| composition | cell volume [Å³], lab-measured |
|---|---|
| Cs2GeS4 (C2/m, Z = 4, 293 K, diffraction) | 898.5 |
| Fe2TiO4 (ulvöspinel, Fd-3m, 56 atoms per cell) | 621.7 |